Calculated properties

Q: What does GW (G0W0@PBEsol) give for LiBaAs in P-6m2?
A: The theoretical min. direct gap is 1.087 eV.

Task: estimate the r²SCAN result for LuAuTe2 in R-3m.
Answer: theoretical min. direct gap 1.601 eV

Task: estimate the PBE0 result for Ca4Zn2As2BiSb in Cm.
Answer: theoretical min. direct gap 1.505 eV

Task: estimate the GGA-PBEsol result for CdP2 in Pna21.
Answer: theoretical min. direct gap 1.678 eV
Experiment gives CdP2 (P43212) a band gap of 2.06 eV (single crystal, 300 K).

Task: estimate the PBE0 result for CsKRb2Mg4P4 in I4mm (under biaxial strain of +2% in the (100) plane).
Answer: theoretical min. direct gap 2.749 eV

Task: estimate the optB86b-vdW result for CaZn2PBr3 in Pm.
Answer: theoretical min. direct gap 1.640 eV

Task: estimate the HSE12 result for Hg2Cd3S3Se2 in Imm2.
Answer: theoretical min. direct gap 1.388 eV

Task: estimate the HSE result for ordered Mg0.75Zn0.25O in P4/mmm (under uniaxial strain of -4.5% in the [100] direction).
Answer: theoretical min. direct gap 5.314 eV

Task: estimate the r²SCAN result for the (110) surface plane of RbAg3Te2 in C2/m (film thickness 4.3 Å).
Answer: theoretical min. direct gap 2.188 eV

Q: What does B1WC give for SiO2 in C2221?
A: The theoretical min. direct gap is 7.434 eV.
Experiment gives SiO2 (P42/mnm) an optical gap of 8.75 eV (single crystal, 290 K, optical absorption threshold).

Q: What does HSE give for ZnPb5Se6 in C2/m (on the lattice of CdPb5Se6)?
A: The theoretical min. direct gap is 1.387 eV.

Task: estimate the HSE result for Mg3CdO4 in Pmmm (+1.5% uniaxial strain along [100], other dimensions held).
Answer: theoretical min. direct gap 4.342 eV, energy relative to the unstrained structure 2.124 meV atom⁻¹ and uniaxial tensile stress (negative in compression) 4.306 GPa

Task: estimate the DSH result for ordered Mg0.5Cd0.5O in R-3m.
Answer: theoretical min. direct gap 4.166 eV

Task: estimate the GGA-PBEsol result for HfSiC2 in P63mc.
Answer: theoretical min. direct gap 1.046 eV

Task: estimate the GGA-PBEsol result for α-calcium fluoride.
Answer: theoretical min. direct gap 7.508 eV
Experiment gives it a smallest direct gap of 11.7 eV (fluorite, single crystal, Γ15-Γ1 interband transition, above exciton peak, reflection spectra).

Task: estimate the r2SCANh+SOC result for Sr3AsBi in Pmmn.
Answer: theoretical min. direct gap 1.263 eV

Task: estimate the HSE result for SrPb2SnTe3S in Pm.
Answer: theoretical min. direct gap 1.306 eV and hole eff. mass (directional harmonic avg.) 0.151 m0

Q: What does LDA give for Ag2GeS3 in Cc?
A: The theoretical min. direct gap is 0.376 eV.
Measurements on Ag2GeS3 (Cmc21) find a smallest direct gap of 2.13 eV (powder, UV-vis diffuse reflectance).

Q: What does HSE give for KMg4Bi3 in P4/mmm?
A: The theoretical min. direct gap is 0.976 eV.

Task: estimate the DD-r2SCANH result for Rb2Cs2ThO4 in C2/m.
Answer: theoretical min. direct gap 4.368 eV

Q: What does LDA give for C6H16O4P2 in P-1?
A: The theoretical min. direct gap is 3.924 eV.

Q: What does mTASK give for Rb2PbZnF6 in Fm-3m (at 2.5 GPa)?
A: The theoretical min. direct gap is 6.996 eV.

Task: estimate the RS-DDH result for KIn4I5 in I4/m.
Answer: theoretical min. direct gap 2.544 eV

Task: estimate the HSE result for the (100) surface of Ba2MgP2 in Cmc21 (8.9 Å film).
Answer: theoretical min. direct gap 1.201 eV